Simulation summary

CaMgS2 (R-3m); an estimate of Ce³⁺'s light (r2SCAN+U ΔSCF and a learned potential's force constants, scaled to measurement); estimated energy of Ce³⁺'s 5d-4f emission 2.53 eV
tetragonal FeAg7 (I4/mmm); SevenNet-0 (machine-learned potential); formation energy 0.17 eV/atom
In2Te2S (I41md); HSE06+SOC; undoped Seebeck coefficient (900 K) 164 μV/K
orthorhombic Yb2Co3Ga9 (Cmcm); r2SCAN meta-GGA; states at the Fermi level per eV per atom of its element (Yb 5d) 0.51; states at the Fermi level per eV per atom of its element (Yb 4f) 1.23; states at the Fermi level per eV per atom of its element (Co 3d) 0.97; states at the Fermi level per eV per atom of its element (Ga 4s) 0.029; states at the Fermi level per eV per atom of its element (Ga 4p) 0.24
orthorhombic GaIn4P2As3 (Imm2), biaxial ε∥ = +3%, (001) plane; SevenNet-l3i5+D3(BJ) (machine-learned potential); lowest optical phonon at the zone centre (negative if imaginary) 46.72 cm⁻¹
SrHgGeSe4 (Ama2); HSE06 hybrid DFT; calculated least direct gap 1.98 eV; calculated band gap with spin-orbit coupling 1.94 eV; calculated least direct gap with spin-orbit coupling 1.94 eV [expt.: band gap 2.42 eV (powder)]
I-42d ZnSnP2(101)/I-42d CuGaSe2(101) heterojunction, coincidence cell 2; r2SCAN+rVV10 with dielectric-dependent hybrid r2SCAN band edges (remark: this method missed its lab check); valence offset (film less substrate) 0.18 eV; conduction offset (film less substrate) 0.64 eV
tetragonal Ni2PdPtGe2 (P4mm); r2SCAN meta-GGA; interband ε2 (0.5 eV) 50; interband ε2 (0.75 eV) 38; interband ε2 (1 eV) 34; interband ε2 (1.25 eV) 40; interband ε2 (1.5 eV) 30; interband ε2 (2 eV) 19
double perovskite Sr2MnMoO6 (P2_1/c); r2SCAN+U; rms displacement along one axis at 298 K (Sr) 0.092 Å; rms displacement along one axis at 298 K (Mn) 0.075 Å; rms displacement along one axis at 298 K (Mo) 0.063 Å; rms displacement along one axis at 298 K (O) 0.096 Å
monoclinic ZrNbSe4 (P2/m); r2SCAN+rVV10; states at the Fermi level 0.41 per eV per atom
Pm-3m NiAl(110) on R-3m Sb(0001); r2SCAN+rVV10; work of separation 1.04 J/m²; shortest distance across 2.46 Å; contact potential 0.638 eV
monoclinic KPuGeS3 (P2_1/m); r2SCAN+rVV10; energy above hull 85 meV/atom; cohesive energy 4.36 eV/atom; density 4.59 g/cm³; formation energy with spin-orbit coupling -1.350 eV/atom